TlCuSb₂Te₄ (Cmc2₁) was studied in HSE06, where its computed band gap equals 0.55 eV.

Within r²SCAN, NaH2Cl (P63/mmc) is found to have a density of 1.69 g/cm³, an energy above competing phases of 65 meV/atom and a cohesive energy of 2.75 eV/atom.

Fe₂O₃(OH) (P1̄) was studied in r²SCAN+rVV10, where its net moment equals 0.00 μB per atom.

Ba₃Si₂O₇ (C2) was studied in HSE06, where its net moment equals 0.00 μB per atom.

Within r²SCAN+rVV10, InAlN₂ (R3m) (-1.5% biaxial strain in the (0001) plane) is found to have a mean electron mass of 0.16 electron masses.

hcp cadmium metal was studied in PBEsol, where its lowest optical phonon at the zone centre (negative if imaginary) equals 39.98 cm⁻¹.

TiNbCo₄Al₂ (Pmm2) (+1% uniaxial strain along [001]) was studied in PBEsol, where its lattice constant a equals 3.630 Å, its lattice constant b equals 3.832 Å, its lattice constant c equals 7.224 Å, its density equals 7.115 g/cm³, its mean distance to the nearest neighbour equals 2.478 Å and its shortest distance from Ti to its first shell of neighbours equals 2.385 Å.

Ti (Fm-3m) was studied in PBEsol, where its density of states within about 0.2 eV of the Fermi level equals 1.645 states/eV per atom, its mean Fermi velocity equals 3.566 10⁵ m/s, its Drude plasma energy (mean over directions) equals 6.030 eV and its resistivity times mean free path, ρλ (mean over directions) equals 5.264 10⁻¹⁶ Ω m². Measurements on Ti (P63/mmc) find a plasma energy of 2.52 eV (Drude fit by eye to infrared optical constants).

Cs₂OsI₆ (I4/mmm) was studied in r²SCAN, where its energy of formation equals -0.81 eV per atom.

MgSnP (P4/nmm) was studied in RPBE+D3, where its density of states within about 0.2 eV of the Fermi level equals 0.191 states/eV per atom.

hexagonal diamond Si (P63/mmc) (at 8 GPa) was studied in SCC-DFTB (tight binding), where its volume equals 19.0 Å³ per atom. When Si (Fd-3m) at ambient pressure is measured, the volume is 20.02 Å³/atom (300 K, diffraction).

Within r²SCAN, InAlSe₃ (R3m) is found to have a density of 4.80 g/cm³, an energy above competing phases of 39 meV/atom and a cohesive energy of 3.54 eV/atom.

Within the study of a defect (r²SCAN+rVV10, against HSE06's band edges), H in an interstitial position (Hᵢ) in Sr₂PBr (R3̄m) is found to have a formation energy of interstitial H⁺ at the valence-band top of -0.23 eV and a defect's formation energy in mid-gap, under the growth that favours it of 0.88 eV.

Within PBE, Cs₆RbPdTe₂ (C2) is found to have an energy of formation of -0.58 eV per atom.

Within PBE+D3(BJ), a freestanding sheet of Pt₂Se₃Te (P3m1) (3 layers) is found to have a cleavage energy of 0.81 J/m².

CaAs2 (I4/mmm) was studied in r²SCAN+rVV10, where its energy of formation equals -0.76 eV per atom.

Within r²SCAN, LiGaH4 (Imma) is found to have a volume of 10.3 Å³ per atom.

Within HSE06, Cu₃NbPdTe₄ (P4̄3m) is found to have a computed band gap of 1.39 eV.

Ca3InN (Pm-3m) was studied in PBEsol, where its density equals 3.56 g/cm³ and its states at Fermi level equals 0.65 per eV per atom.

TiTa₃Al₂C₂ (P3m1) was studied in SevenNet-l3i5 (machine-learned potential), where its shear modulus (Hill average) equals 72.15 GPa, its Young's modulus (Hill average) equals 189.4 GPa, its elastic constant C11 equals 252.7 GPa, its elastic constant C12 equals 121.2 GPa, its elastic constant C13 equals 122.4 GPa and its elastic constant C33 equals 279.7 GPa.

Within r²SCAN, VAlB (Cmcm) is found to have a density of 4.54 g/cm³, an energy above competing phases of 41 meV/atom, a cohesive energy of 5.40 eV/atom and a states at Fermi level of 0.52 per eV per atom.

Within PBE, NaInSe₂ (R3̄m) is found to have a computed smallest direct gap of 1.342 eV.

Within PBE, rubidium tetrafluoroaluminate (RbAlF₄) (P4̄) is found to have an energy of formation of -3.31 eV per atom.

InTe (Fm-3m) was studied in LDA, where its volume equals 28.1 Å³ per atom. In the lab, it shows a volume of 29.22 Å³/atom (diffraction).